Computed values

With r2SCAN, we obtain for La2Ti2O5Se2 [C2/m] (remark: without LO-TO splitting) a top optical phonon of 867 cm-1.
With r2SCAN, we obtain for Gd₃Si₂S₈Br [C2/c] (remark: has imaginary modes; without LO-TO splitting) a top optical phonon of 572 cm-1.
Calculations on 4H-SnS₂ (+3.6% [0001]/[11̄00] shear strain) with rVV10 (remark: without LO-TO splitting) yield a top optical phonon of 330 cm-1. Experimentally, unstrained SnS2 (P-3m1) has a highest zone-centre phonon of 339 cm⁻¹ (single crystal, room-temperature far-infrared reflectivity).
With r2SCAN, we obtain for monoclinic LiYO₂ (remark: without LO-TO splitting) a top optical phonon of 635 cm-1.
With PBEsol, we obtain for zinc-blende InN (-0.8% (001) biaxial strain) (remark: without LO-TO splitting) a top optical phonon of 461 cm-1. Measurements on InN (F-43m) find a highest zone-centre phonon of 457 cm⁻¹ (film, Raman scattering).
With r2SCAN, we obtain for Ba2NF [R-3m] (remark: without LO-TO splitting) a top optical phonon of 390 cm-1.
Calculations on Ga4P3As [R3m] with r2SCAN (remark: without LO-TO splitting) yield a top optical phonon of 382 cm-1.
With r2SCAN, we obtain for the sodium strontium tin telluride Na₂SrSnTe₄ [I4̄2m] (remark: without LO-TO splitting) a top optical phonon of 186 cm-1.
Calculations on Si5C [P3m1] (+1.6% biaxial strain in the (0001) plane, other dimensions held) with Tersoff (force field) (remark: without LO-TO splitting) yield a top optical phonon of 818 cm-1.
Calculations on cubic CaSiO₃ perovskite (uniaxially strained by +1% along [001]) with PBEsol (remark: without LO-TO splitting) yield a top optical phonon of 744 cm-1.
With r2SCAN, we obtain for the lithium bismuth rhodium oxide Li₄BiRhO₆ [C2] (remark: without LO-TO splitting) a top optical phonon of 564 cm-1.
Calculations on stenonite (Sr₂Al(CO₃)F₅) with r2SCAN (remark: without LO-TO splitting) yield a top optical phonon of 1541 cm-1.